Computed values

K2MnPF in P4/nmm | r2SCAN | largest atomic moment: 3.80 μB | magnetisation: 0.00 T | lead of parallel spins over the best other order: -524 meV per magnetic atom
PtSeS in R3m | r2SCAN+rVV10 | net moment: 0.00 μB per atom
rock-salt CaTe in Fm-3m | r2SCAN+rVV10 | density: 4.35 g/cm³ | cohesive energy: 4.29 eV/atom [measured: density 4.33 g/cm³ (B1), cohesive energy 662 kJ/mol, or 3.43 eV per atom (heats of formation)]
Ga2NP in P3m1 | LDA | energy of formation: -0.27 eV per atom
K3Ni4O8 in R-3m | r2SCAN+rVV10 | density: 4.51 g/cm³ | energy above competing phases: 59 meV/atom | cohesive energy: 4.31 eV/atom | states at Fermi level: 0.26 per eV per atom
Nb3Co2Rh4B6 in P1 | r2SCAN | root-mean-square Fermi velocity: 1.83 10⁵ m/s
NaLiBe2As2 in P-3m1 | HSE06 | theoretical band gap: 2.01 eV
Ag5PS4Cl2 in Amm2 | PBEsol | lattice constant a: 7.309 Å | lattice constant b: 11.11 Å | lattice constant c: 6.065 Å | density: 5.190 g/cm³ | mean distance to the nearest neighbour: 2.322 Å [measured: a = 7.409, b = 11.143, c = 6.258 Å (diffraction, on the paper's own axes)]
CuGaSe2 grown at 490 °C (anion share 1, Cu share 1) with Be at a doping level of 10^19.23 cm⁻³ | VASP (PBEsol with hybrid band edges) | log10 of the holes per cm³: 17.19 | acceptor level: 0.0578 eV | supersaturation: -0.139 eV
CdZnSe2 in R3m | PBEsol (remark: without LO-TO splitting) | top optical phonon: 211 cm⁻¹
LiRh2P in Fm-3m | PBEsol, quasi-harmonic to first order | mean linear thermal expansion at 300 K by PBEsol: 12.0 10⁻⁶/K | mean linear thermal expansion from 300 to 1000 K by PBEsol: 13.2 10⁻⁶/K | mean Grüneisen parameter at 300 K by PBEsol: 2.43 | thermal pressure coefficient at 300 K by PBEsol: 7.56 MPa/K
rock-salt ScN, (001) in-plane biaxial strain of -3.6% | AM05 | volume: 10.6 Å³ per atom [measured: unstrained ScN (Fm-3m): volume 11.39 Å³/atom (diffraction)]
zinc-blende InP in F-43m, +1.5% biaxial strain in the (001) plane | GW (G0W0 from LDA) | theoretical smallest direct gap: 1.062 eV [measured: unstrained InP (F-43m): band gap 1.34 eV (298 K)]
Ti2Be3Zn in R-3m | r2SCAN | density: 4.35 g/cm³ | energy above competing phases: 15 meV/atom | cohesive energy: 3.95 eV/atom | states at Fermi level: 0.36 per eV per atom
Na4Cu4Se3S in P4mm | DD-r2SCANH with spin-orbit coupling | excess of the least direct gap over the band gap by DD-r2SCANH: 0.00 eV
Th2BeAlSi2 in Imm2 | r2SCAN | density: 7.56 g/cm³ | energy above competing phases: 6 meV/atom | cohesive energy: 5.40 eV/atom | states at Fermi level: 0.46 per eV per atom
LaSiI in R-3m | r2SCAN+rVV10 | density: 5.32 g/cm³ | energy above competing phases: -22 meV/atom | cohesive energy: 4.78 eV/atom | states at Fermi level: 0.30 per eV per atom
Tl2BaSe2 in P-3m1 | r2SCAN+rVV10, averaged at 300 K | mean hole mass: 0.46 mₑ
NaCu2O3 in Cmmm | r2SCAN | share of sunlight that a flat surface absorbs: 68 % | ratio of the second-greatest to the greatest of the three principal plasma energies: 0.54 | reflectance at 555 nm: 25 % | plasmonic quality −ε1/ε2 at 555 nm: 0.00 | contrast of the reflectance between polarisations at 555 nm: 26 points
ScAlN2 in R3m, +1% [1-100] uniaxial strain | SevenNet-0+D3(BJ) (machine-learned potential) | volume: 12.3 Å³ per atom
Li2Ca5Ag in P4/mmm | PBE | volume: 32.3 Å³ per atom
LuCo2B2 in I4/mmm | r2SCAN | density: 9.47 g/cm³ | energy above competing phases: -25 meV/atom | cohesive energy: 5.77 eV/atom | states at Fermi level: 0.31 per eV per atom
NaTaN2 in R-3m, (11-20) in-plane biaxial strain of -2.4% | PBEsol (remark: doubtful) | mean electron mass: 0.56 electron masses
chalcopyrite AgAlTe2 | DD-RSH-CAM with spin-orbit coupling | theoretical excess of the least direct gap over the band gap by DD-RSH-CAM: 0.00 eV
CSi7 in R3m | PBE | density of states within about 0.2 eV of the Fermi level: 0.039 states/eV per atom
AuCu3-type YIn3 in Pm-3m | r2SCAN | density of states within about 0.2 eV of the Fermi level: 0.420 states/eV per atom | mean Fermi velocity: 7.554 10⁵ m/s | Drude plasma energy (mean over directions): 6.549 eV | resistivity times mean free path, ρλ (mean over directions): 10.92 10⁻¹⁶ Ω m²
TiVC2 in R-3m | PBEsol | density of states within about 0.2 eV of the Fermi level: 0.414 states/eV per atom | mean Fermi velocity: 4.122 10⁵ m/s
CaLa3Sb4 in Pm-3m | r2SCAN | volume: 34.8 Å³ per atom
D022 NbPd3 in I4/mmm | PET-OMAD-S (machine-learned potential) | elastic constant C44: 114.7 GPa | Poisson's ratio (Hill average): 0.315 | longitudinal speed of sound in a polycrystal: 5.343 km/s | transverse speed of sound in a polycrystal: 2.778 km/s | elastic Debye temperature: 375.6 K
BN in F-43m, uniaxial [001] strain of +3.6%, laterally clamped | non-SCC DFTB (tight binding) | energy relative to the unstrained cell: 15.61 meV/atom | uniaxial stress, positive in tension: 21.35 GPa
CdO in P4_2/mnm | HSE06 | theoretical smallest direct gap: 1.128 eV [measured: CdO (Fm-3m): smallest direct gap 2.2 eV]
Heusler Fe2TiSn | r2SCAN | density: 8.01 g/cm³ | energy above competing phases: 68 meV/atom | cohesive energy: 4.43 eV/atom | states at Fermi level: 0.55 per eV per atom